How well do first-principles methods describe wurtzite GaN (P63mc)?

Electron mobility at 300 K: calculated: PBEsol on HSE06 bands + SOC 1617 cm²/(V s) | measured: 900 cm²/(V s) (bulk); 1000 cm²/(V s) (wurtzite); 1300 cm²/(V s) (hexagonal); 1250 cm²/(V s) (wurtzite, bulk)
Poisson's ratio: calculated: r²SCAN+D4 0.26; hybrid DFT (HSE06) 0.25; revPBE+D3(BJ) 0.26; GFN1-xTB (tight binding) 0.27; PBE0 0.256; DFT (r2SCAN) 0.257; r²SCAN+D3 0.26; BLYP 0.226; DFT (PBE) 0.248; MACE-MPA-0+D3(BJ) (machine-learned potential) 0.244; PET-MAD-S 1.6 (machine-learned potential) 0.257; DFT-LDA 0.264; DFT (PBEsol) 0.261; PET-OMat-S (machine-learned potential) 0.221 | measured: 0.23 (biaxial strain, survey of literature data, x-ray lattice strain)
Lattice constant a: calculated: PBE0 3.184 Å; OFR2 3.19 Å; vdW-DF3-opt2 3.201 Å; revPBE+D3 3.192 Å; r²SCANh 3.176 Å; RPBE 3.244 Å; r²SCAN0 3.166 Å; AM05 3.186 Å; PBE+D3 3.196 Å; DFT (PBE) 3.219 Å; DFT-LDA 3.154 Å; r²SCAN+rVV10 3.176 Å; DFT (r2SCAN) 3.183 Å; DFT (PBEsol) 3.183 Å | measured: 3.189 Å (wurtzite, quoted experimental value); 3.19 Å (2H)
Entropy at 300 K: calculated: DFT (PBEsol) 32.96 J/(K mol GaN); DFT (r2SCAN) 32.04 J/(K mol GaN); PET-OMAD-S (machine-learned potential) 33.8 J/(K mol GaN) | measured: 36.4 J/(mol K) (standard entropy, at 298 K, by low-temperature heat-capacity calorimetry)
Electronic dielectric constant: calculated: HSE06, on the structure from r²SCAN 5.13; DFT (r2SCAN) 5.423; r²SCAN+D4 5.38; RPBE 6.096; hybrid DFT (HSE06) 5.13; PBE+D3(BJ)-ATM 5.909; DFT-LDA 5.686; r²SCAN with independent particles and HSE06's gap, on the r²SCAN structure 4.94; r²SCAN with independent particles and HSE06's gap 4.94; DFT (PBEsol) 5.9; DFT (PBE) 5.984; PBE0 5.09; r²SCAN+D3(BJ) 5.386; r²SCAN, on the r²SCAN+rVV10 structure 5.4 | measured: 5.35; 5.3; 5.4 (wurtzite); 5.2 (wurtzite, averaged over three Cartesian directions)
Pressure slope of the gap: calculated: DFT (r2SCAN) 35.3 meV/GPa | measured: 42 meV/GPa (wurtzite, linear term of quadratic fit)